Formula, Space group, Case, Theory, Remark, Highest optical phonon frequency at Γ [cm-1], lab value
monoclinic Cu4Hg2SiGeS8, No. 6, under uniaxial strain of -0.5% in the [100] direction, PBEsol, without LO-TO splitting, 495, -
trigonal VTiSiC3, No. 156, at 6 GPa, PET-OMat-S (machine-learned potential), without LO-TO splitting, 796, -
AgBO2, C2/m, -, PBEsol, without LO-TO splitting, 1216, -
monoclinic AsSeI, No. 11, -, HSE06+D3(BJ), without LO-TO splitting, 262, -
SiBr4, I-42m, at 4 GPa, vdW-DF2, without LO-TO splitting, 437, -
trigonal Al2PSb, No. 156, biaxially strained by +2% in the (0001) plane, PBEsol, without LO-TO splitting, 405, -
NbPt, Amm2, +1% uniaxial strain along [001], HSE06, without LO-TO splitting, 212, -
orthorhombic MgV2O6, No. 38, -, PBEsol, without LO-TO splitting, 1061, "MgV2O6 (monoclinic brannerite-type, C2/m): highest zone-centre phonon 922 cm⁻¹ (powder, 300 K, Raman)"
rhombohedral Cd3ZnSe4, No. 160, at 4 GPa, HSEsol, without LO-TO splitting, 247, -
orthorhombic Li2NiSiO4, No. 31, -, r²SCAN+U, without LO-TO splitting, 936, -
rhombohedral Bi2Se3, -, -, PET-OMAD-S+D3(BJ) (machine-learned potential), without LO-TO splitting, 184, highest zone-centre phonon 172.5 cm⁻¹ (Raman)
monoclinic Na2MnP5O15, No. 11, -, r²SCAN+U, without LO-TO splitting, 1306, -
rhombohedral LaHCl2, No. 160, -, HSE06+D3, without LO-TO splitting, 1108, -
orthorhombic Ca3TaN3, No. 63, -, r2SCAN, without LO-TO splitting, 803, -
tetragonal Zn3FeS4, No. 121, -, MACE-MPA-0 (machine-learned potential), without LO-TO splitting, 297, -
monoclinic BiTeBr, No. 11, -, rVV10, without LO-TO splitting, 146, "BiTeBr (ambient-pressure layered phase, BiTeI type, P3m1): highest zone-centre phonon 152 cm⁻¹ (single crystal, 300 K, Raman spectroscopy)"
triclinic AgNi(SO4)2, No. 2, -, r²SCAN+U, without LO-TO splitting, 1217, -
rhombohedral CdZn4S3Te2, No. 160, "(11-20) plane strained biaxially by +1.5%, remaining dimensions unchanged", PBEsol, without LO-TO splitting, 316, -
antiperovskite Ba3SnO, No. 221, -, r²SCAN+rVV10, has imaginary modes; without LO-TO splitting, 176, -
Sr6AlMo3O14, C2, -, r²SCAN+U, without LO-TO splitting, 774, -
trigonal PbYIO6, No. 163, -, r2SCAN, has imaginary modes; without LO-TO splitting, 686, -
monoclinic Rb4As2S5, No. 8, -, r²SCAN+rVV10, has imaginary modes; without LO-TO splitting, 399, -
orthorhombic AuAlO2, No. 33, -, PBEsol, without LO-TO splitting, 824, -
BaCo4O7, P63/m, -, SevenNet-0 (machine-learned potential), not the ground state; without LO-TO splitting, 452, -
orthorhombic SrTiO3, No. 74, -, r2SCAN, has imaginary modes; without LO-TO splitting, 835, "SrTiO3 (cubic perovskite, Pm-3m): highest zone-centre phonon 546 cm⁻¹ (earlier experimental reports)"
trigonal HfZrSe3Te, No. 156, under uniaxial strain of -0.75% in the [1-100] direction, rVV10, without LO-TO splitting, 238, -
L12 FePd3, -, "(110) plane strained biaxially by +4.5%, remaining dimensions unchanged", SevenNet-l3i5 (machine-learned potential), without LO-TO splitting, 213, -
orthorhombic Sc2ZrS4, No. 65, -, HSE06, without LO-TO splitting, 344, -
monoclinic Na4H2O2BrCl, No. 6, -, PBEsol, without LO-TO splitting, 3623, -
NiSi2, Fm-3m, "+3% uniaxial strain along [110], other dimensions held", r2SCAN, without LO-TO splitting, 326, -
BaMg2Cu2, I4/mmm, -, PBEsol, without LO-TO splitting, 249, -
trigonal BaBi2O6, No. 162, -, r2SCAN, without LO-TO splitting, 574, -